{"formula": "AuMnSb (F-43m, Z = 4)", "source": "measured", "cell volume": "259.6 Å³, or 21.63 Å³ per atom"}
{"formula": "MgSb2O6 (P42/mnm, 18 atoms per cell, diffraction)", "source": "measured", "cell volume": "197.4 Å³, or 10.97 Å³ per atom"}
{"formula": "Yb3Al5O12 (garnet, Ia-3d, 160 atoms per cell, X-ray diffraction)", "source": "measured", "cell volume": "1698 Å³, or 10.61 Å³ per atom"}
{"formula": "Sn2Ir (Fm-3m, 12 atoms per cell, diffraction)", "source": "measured", "cell volume": "254.6 Å³, or 21.22 Å³ per atom"}
{"formula": "BaEr2ZnO5 (orthorhombic green phase (BaY2CuO5 type), Pnma, Z = 4, (Pbnm setting, x-ray powder Rietveld refinement)", "source": "measured", "cell volume": "493.3 Å³, or 13.70 Å³ per atom"}
{"formula": "Pt2Si (Fe2P type, P-62m, 9 atoms per cell)", "source": "measured", "cell volume": "128.3 Å³, or 14.26 Å³ per atom"}
{"formula": "YPo (Fm-3m, Z = 4, diffraction)", "source": "measured", "cell volume": "244.3 Å³, or 30.53 Å³ per atom"}
{"formula": "Li2La2Si3 (Cmcm, Z = 4, X-ray diffraction)", "source": "measured", "cell volume": "583.5 Å³, or 20.84 Å³ per atom"}
{"formula": "(TaSe4)2I (I422, Z = 4)", "source": "measured", "cell volume": "1159 Å³, or 26.35 Å³ per atom"}
{"formula": "MgH6S4O16 (P21/c, Z = 2, diffraction)", "source": "measured", "cell volume": "596.3 Å³, or 11.04 Å³ per atom"}
{"formula": "UP2H2CO9 (Pna21, 60 atoms per cell, 193 K, diffraction)", "source": "measured", "cell volume": "807.1 Å³, or 13.45 Å³ per atom"}
{"formula": "GdBPd3 (Pm-3m, 5 atoms per cell, diffraction)", "source": "measured", "cell volume": "71.27 Å³, or 14.25 Å³ per atom"}
{"formula": "CsBr (CsCl type, Pm-3m, 2 atoms per cell)", "source": "measured", "cell volume": "78.4 Å³, or 39.20 Å³ per atom"}
{"formula": "VNi3 (I4/mmm, 8 atoms per cell, diffraction)", "source": "measured", "cell volume": "89.11 Å³, or 11.14 Å³ per atom"}
{"formula": "DyPo (Fm-3m, Z = 4, diffraction)", "source": "measured", "cell volume": "239.9 Å³, or 29.99 Å³ per atom"}
{"formula": "Fe2Lu (C15 Cu2Mg type, Fd-3m, Z = 8)", "source": "measured", "cell volume": "376.7 Å³, or 15.69 Å³ per atom"}
{"formula": "CdLi (γ cF16, Fd-3m, 16 atoms per cell)", "source": "measured", "cell volume": "300.8 Å³, or 18.80 Å³ per atom"}
{"formula": "ZrC (Fm-3m, Z = 4)", "source": "measured", "cell volume": "103.8 Å³, or 12.98 Å³ per atom"}
{"formula": "PtSn2 (fluorite, Fm-3m, 12 atoms per cell, 298 K)", "source": "measured", "cell volume": "264.6 Å³, or 22.05 Å³ per atom"}
{"formula": "Pu2O2S (Ce2O2S type, P-3m1, 5 atoms per cell)", "source": "measured", "cell volume": "90.55 Å³, or 18.11 Å³ per atom"}
{"formula": "BaFe2Se2O (Pmmn, Z = 2, 275 K, neutron powder diffraction)", "source": "measured", "cell volume": "273.7 Å³, or 22.81 Å³ per atom"}
{"formula": "EuSe (Fm-3m, 8 atoms per cell)", "source": "measured", "cell volume": "237.3 Å³, or 29.66 Å³ per atom"}
{"formula": "TiS (P63/mmc, 4 atoms per cell)", "source": "measured", "cell volume": "60.16 Å³, or 15.04 Å³ per atom"}
{"formula": "GeI2 (hexagonal, P-3m1, 3 atoms per cell, single crystal)", "source": "measured", "cell volume": "106.8 Å³, or 35.61 Å³ per atom"}
{"formula": "Ca2MgSi2O7 (melilite, P-421m, Z = 2, 298 K, X-ray diffraction)", "source": "measured", "cell volume": "308.2 Å³, or 12.84 Å³ per atom"}
{"formula": "BaEu2ZnO5 (orthorhombic green phase (BaY2CuO5 type), Pnma, Z = 4, (Pbnm setting, x-ray powder Rietveld refinement)", "source": "measured", "cell volume": "521.2 Å³, or 14.48 Å³ per atom"}
{"formula": "Ba3DyRu2O9 (P63/mmc, 30 atoms per cell, diffraction)", "source": "measured", "cell volume": "434.4 Å³, or 14.48 Å³ per atom"}
{"formula": "Ba2NaOsO6 (Fm-3m, Z = 4, time-of-flight neutron powder diffraction)", "source": "measured", "cell volume": "567.9 Å³, or 14.20 Å³ per atom"}
{"formula": "C8H18Cl2N6O4Pt (P-1, 39 atoms per cell, 293 K, diffraction)", "source": "measured", "cell volume": "387.2 Å³, or 9.93 Å³ per atom"}
{"formula": "TmH9C5N2O8 (C2221, 100 atoms per cell, 296 K, diffraction)", "source": "measured", "cell volume": "1021 Å³, or 10.21 Å³ per atom"}
{"formula": "C8H20AuF6N4P (C2/m, 80 atoms per cell, 90 K, diffraction)", "source": "measured", "cell volume": "752.2 Å³, or 9.40 Å³ per atom"}
{"formula": "Pb3Si2O7 (R-3c, hexagonal axes, Z = 18)", "source": "measured", "cell volume": "3435 Å³, or 15.90 Å³ per atom"}